Computed values

Rb2NaCoF6 [Immm] / GW (G0W0 from r2SCAN) / calculated E_gap 4.2 eV
chalcopyrite GaAgSe₂ [I4̄2d, #122] / DFT (LDA) / calculated E_gap 0.2 eV; vs lab value: band gap 1.8 eV
CoRu₃WTi₃ [P4mm, #99] / DFT-HSE06 / calculated E_gap 0.0 eV
Ba2AgP3 [Fmmm] / DFT-HSE06 / calculated E_gap 0.0 eV
Tl2ZnGeTe4 [I-42m] / DFT-HSE06 / calculated E_gap 0.7 eV
Rb₄GeP₄S₁₂ [C2/c, #15] / RPBE / calculated E_gap 2.3 eV; vs lab value: Rb4GeP4S12 (monoclinic): band gap 3.0 eV
Y₄Ba₃O₉ [P6₃22, #182] / DD-RSH-CAM with spin-orbit coupling / calculated E_gap 6.4 eV; vs lab value: Y4Ba3O9 (R3): band gap 5.59 eV (powder, diffuse reflectance)
MnBa₄As₄ [P4₂/nmc, #137] / DFT-HSE06 / calculated E_gap 0.0 eV
Bi₄Se₄IBr₂Cl [Cm, #8] / r2SCAN+D4 / calculated E_gap 1.5 eV
zircon-type YbAsO₄ / DFT-HSE06 / calculated E_gap 5.0 eV
La₄SrSe₅ [I4/mmm, #139] / DFT-HSE06 / calculated E_gap 0.0 eV
AuSH [Aem2, #39] / r2SCAN+rVV10 / calculated E_gap 1.9 eV
WSTe [R3m], at 2 GPa / HSE06@PBE / calculated E_gap 0.9 eV
Tl₅At₂F₃ [C2/m, #12] / r2SCAN+rVV10 / calculated E_gap 1.9 eV
GaZnAgS₃ [Cm, #8], (001)-plane biaxial strain: +2%, cell clamped out of plane / r2SCANh / calculated E_gap 1.7 eV
NaBO₂ [R3̄c, #167] / DFT-HSE06 / calculated E_gap 4.9 eV
TaTi2O6 [P42/mnm], (001) surface, 17.9 Å film / DFT-PBEsol / calculated E_gap 0.1 eV
half-Heusler YPdSb [F-43m] / DFT-HSE06 / calculated E_gap 0.5 eV
ZrLuCN [R3m, #160] / DFT-HSE06 / calculated E_gap 0.0 eV
CdSnₓSi₁₋ₓP₂ (x = 0.233) [I4̄2d, #122], statistically disordered mixed crystal / DFT-HSE06 / calculated E_gap 2.0 eV
MgSiO₃ post-perovskite [Cmcm, #63], -1% [010] uniaxial strain / PBEsol+D3(BJ) / calculated E_gap 5.2 eV; vs lab value: unstrained MgSiO3 (enstatite, Pbca): band gap 8.8 eV (300 K, normal-incidence specular reflectance)
SnKSe₂S [P1̄, #2] / DD-r2SCANH / calculated E_gap 2.5 eV
BiCuPtSe3 [P212121] / DFT-r2SCAN / calculated E_gap 0.5 eV
GaNbF8 [Amm2], on the lattice of InNbF8 / HSE06+D3 / calculated E_gap 5.7 eV
spessartine garnet Al₂Mn₃Si₃O₁₂ / DFT-PBEsol / calculated E_gap 2.4 eV
In₂CdCu₂Se₅ [Cm, #8] / DFT-HSE06 / calculated E_gap 0.6 eV
half-Heusler BiPdEr / HSE06+D3 (remark: 4f levels left out) / calculated E_gap 0.3 eV
SiTe [C2, #5] / r2SCAN+rVV10 / calculated E_gap 0.6 eV; vs lab value: SiTe (amorphous): optical gap 1.24 eV (mobility edge to mobility edge transition, pump-probe reflectivity)
WZr₃N₆ [Cmc2₁, #36] / G0W0 with spin-orbit coupling / calculated E_gap 2.5 eV
tetragonal PtS / GW (G0W0 from r2SCAN) / calculated E_gap 1.4 eV; vs lab value: optical gap 0.8 eV (300 K, direct)
Hg₃La₂Sr [P4/mmm, #123], +3% [100]/[001] shear strain / DFT-PBEsol / calculated E_gap 0.0 eV
CuNiCoCrH₄ [I4̄m2, #119] / DFT-r2SCAN / calculated E_gap 0.0 eV